First-principles data

Al₂GaMn (I4/mmm, No. 139) | LAK | density of states N(E) averaged over approximately EF ± 0.2 eV: 0.390 states/eV per atom | avg. Fermi velocity vF: 6.124 10⁵ m/s | spin polarisation of the electronic states near the Fermi level: 1.99 % | highest spin magnetic moment among all atomic sites: 3.189 Bohr magnetons
Al₃N₂P (I4̄m2, No. 119) | PET-OMAD-S (machine-learned potential) | compression modulus: 143 GPa
Al₂BNP₂ (Cm, No. 8), on the lattice of Ga2BNP2 | PBEsol | computed minimum direct band gap: 0.303 eV
Ti₆Li₂O₁₃ (C2/m, No. 12), oxygen self-interstitial | r2SCAN with HSE06 band edges | emission bandwidth at 300 K for electron capture by a center of charge +1: 0.88 eV
CuMgSc₂ (P4/mmm, No. 123) | r2SCAN | average Bader volume of Sc: 14.7 Å^3 | average Bader volume of Mg: 25.4 Å^3 | average Bader volume of Cu: 26.6 Å^3
MnFeCo3Ni2Pd (P-1) | r2SCAN | volume per atom: 12 A^3/atom
In₂BP₃ (Imm2, No. 44) | PBEsol | transverse acoustic velocity vT in polycrystalline form: 3.164 km s⁻¹ | Debye temperature derived from elastic moduli: 387.2 K
PdSe (R3m, No. 160) | r2SCAN | real part of the dielectric constant at a wavelength of 633 nm: -5.5 | ε2 at 633 nm: 18
ZrTiGe (Ima2, No. 46), on the lattice of TiNbGe | PBEsol | electron-phonon coupling constant λ: 0.260 | mean free path le of conduction electrons at 300 K: 7.274 nm
SmEr3S6 (P21/m), (001) surface, ending in S over Er, from the bulk band edges | r2SCAN (remark: 4f levels left out) | surface EA: 3.8 eV
Al₅RhRu₄ (P4/mmm, No. 123) | r2SCAN | Tc (μ* = 0.10): 0.40 K | Tc (μ* = 0.16): 0.00 K
BiSc₄S₂ (Cmcm, No. 63) | r2SCAN | 1D u_rms(Sc) at 0 K: 0.049 Å | 1D u_rms(Bi) at 0 K: 0.033 Å | 1D u_rms(S) at 0 K: 0.047 Å
Ga₂Cu₉Y (I4₁/amd, No. 141) | r2SCAN | volume per atom: 14 A^3/atom
Cu2HfSe3 (P21/m) | r2SCAN+rVV10 | ΔHf: -0.8 eV atom⁻¹
Ba₉Ge₄O (I4/m, No. 87), holes | r2SCAN + SOC (remark: The undoped crystal's own electrons and holes change the coefficient by 10 μV/K or more up to 10¹⁸ per cm³ at 300 K, up to 10²⁰ at 600 K and up to 10²⁰ at 900 K, and the second set's often at heavier doping and lower temperature too. Those values, of which some even have their sign reversed, hang on the gap, and on giving electrons and holes the same relaxation time. r2SCAN usually makes a gap too narrow. HSE06 gives these bands a gap of 0.39 eV) | peak τ-scaled power factor σS²/τ at 600 K: 21 ×10¹⁰ W/(m K² s)
NbAg₃Te₄ (P4̄3m, No. 215) | r2SCAN and r2SCAN+rVV10 | high-frequency dielectric constant ε∞: 7.21 | ionic dielectric constant ε_ion: 0.53 | refractive index (RI): 2.69 | optical birefringence: 0.000 | reflectivity below the band gap: 0.209 | electronic polarizability: 41.0 Å³ per formula unit
LuAlTa2N4O2 (Fmm2) | r2SCAN+rVV10 | lowest photon energy hν with α ≥ 10 μm⁻¹: 2.277 eV | power reflection coefficient at 589 nm: 28.48 % | 589 nm refractive index: 3.237 | absorption index k at 589 nm: 0.390 | 193 nm refractive index: 1.982 | absorption index k at 193 nm: 1.622
(110) ordered Ba₀.₇₅Sr₀.₂₅F₂ surface (I4/mmm, No. 139), top layer BaSrF₄, then Ba₂F₄, from the bulk band edges | HSE06 | surface EA: -0.3 eV
Sr2AuGa4Al3 (P-4m2) | r2SCAN | absorption cross section per unit volume of a small sphere in water from 400 to 700 nm: 12 μm²/μm³ | absorption cross section per unit volume of a small sphere in water from 700 to 1350 nm: 5.7 μm²/μm³
C4H14Cl2N2Pd (P21/c) | r2SCAN+rVV10 | Vzz at the N nucleus: -4.46 ×10²¹ V/m² | asymmetry parameter η of the N EFG tensor: 0.60 | magnitude of CQ(N): 2.21 MHz | highest N NQR frequency: 1.98 MHz | Vzz at the Cl nucleus: 16.2 ×10²¹ V/m² | asymmetry parameter η of the Cl EFG tensor: 0.14
La2NiRuO6 (P21/c) | r2SCAN | ΔHf: -2.5 eV atom⁻¹
K₂NaCoC₆N₆ (P2₁/c, No. 14) | r2SCAN | volume per atom: 17 A^3/atom; vs experiment: volume 17.07 Å³/atom (296 K, diffraction)
Fe₃Ge₂ (R3̄m, No. 166) | r2SCAN | average partial charge on iron by Bader partitioning: 0.17 e | average partial charge on germanium by Bader partitioning: -0.25 e
Cs2S2 (P41212) | HSE06 | computed bandgap: 3.2 eV
C₂H₆BaN₈O₄ (C2/c, No. 15), holes | HSE06 + SOC (remark: The holes are so heavy that they may hop rather than move in bands, which the calculation assumes) | thermopower at 900 K for a doping level of 1e+18 cm⁻³: 807 μV/K | thermopower at 900 K for a doping level of 1e+19 cm⁻³: 609 μV/K | thermopower at 900 K for a doping level of 1e+20 cm⁻³: 410 μV/K | thermopower at 900 K for a doping level of 1e+21 cm⁻³: 212 μV/K
orthorhombic perovskite YScO₃(100)/rutile-type RuO₂(100) stack | r2SCAN+rVV10 (remark: this method missed its lab check) | film electronic permittivity (out-of-plane): 4.43
B₄CO₄ (I4̄, No. 82) | r2SCAN | 16 component of the elastic stiffness tensor in Voigt notation: -56.9 GPa
AlFe₃Sc₂ (P6₃/mmc, No. 194) | PBEsol+DMFT | largest long-lived d-shell local moment in the paramagnetic state: 1.196 Bohr magnetons | largest instantaneous d-shell moment m_inst: 2.102 Bohr magnetons
ZrBiO₄ (Cmmm, No. 65) | r2SCAN | absorption cross section per unit volume of a small sphere in water from 400 to 700 nm: 4.1 μm²/μm³ | absorption cross section per unit volume of a small sphere in water from 700 to 1350 nm: 6.7 μm²/μm³
CrFe₂Se₄ (Cm, No. 8) | r2SCAN | formation energy relative to the convex hull: 71 meV per atom | cohesive energy of the solid: 3.78 eV atom⁻¹ | volumetric mass density: 5.87 g/cm^3
Ca2Pt4AuGe3 (P-4m2) | r2SCAN | density of states at the Fermi energy including spin-orbit interaction: 0.53 per eV per atom
IrCr₃V₄ (P4/mmm, No. 123) | r2SCAN | magnetic Curie temperature: 1360 K | MFA critical temperature Tc: 1950 K | paramagnetic Curie temperature θp: -4540 K | energy width of the spin-wave spectrum: 843 meV